Simulation summary

formula; symmetry; system; experiment; functional; V/N [Å³ per atom]
LiGaCl4; P21/c; -; -; r2SCAN+rVV10; 23.3
AgGaSnS4; I-4; -; -; r2SCAN; 24.0
NaLaCu2As2; Pnnm; -; -; r2SCAN; 20.8
Nb2PN; P63/mmc; -; -; r2SCAN; 13.5
Li2AuIn; F-43m; -; volume 16.90 Å³/atom (diffraction); PBEsol; 16.6
L12 TaCo3; Pm-3m; -; volume 12.36 Å³/atom (diffraction); r2SCAN; 11.7
Rh2InTe; P4/nmm; -; -; PBE; 21.8
ScCu4Al; F-43m; -; -; r2SCAN; 13.6
Ca2YOF5; Imm2; -; -; r2SCAN; 13.3
CdMg2N2; P-3m1; -; -; MS2; 12.6
Fe2IrSi; P4/nmm; -; -; r2SCAN; 12.1
Li3CuNb4O8; P63/mmc; -; -; r2SCAN+rVV10; 9.7
rutile GeO2; P42/mnm; rutile-type starting structure; volume 9.21 Å³/atom (diffraction); MACE-MPA-0 (machine-learned potential); 9.7
MgGeN2; P3m1; -1.5% biaxial strain in the (0001) plane; -; PBEsol; 11.7
cubic CsSrCl3; -; -; -; MACE-MPA-0+D3(BJ) (machine-learned potential); 36.2
LiTaPd2; C2/m; spin-paired calculation; -; r2SCAN; 15.0
Sc2TeO6; P-31m; -; -; r2SCAN; 11.3
Ta2NbCN2; P3m1; -; -; optB86b-vdW; 11.0
CsPbF3; R3c; -; volume 21.84 Å³/atom (diffraction); r2SCAN+rVV10; 21.4
MgZn2As2; P-3m1; -; -; HSE06; 19.2
Al4Sb3As; P-43m; -; -; PBEsol; 27.6
BeTe; F-43m; -; -; GFN1-xTB (tight binding); 21.4
Mo9H; I-4m2; -; -; r2SCAN; 14.4
AgSn; I41/amd; -; -; PBEsol; 20.9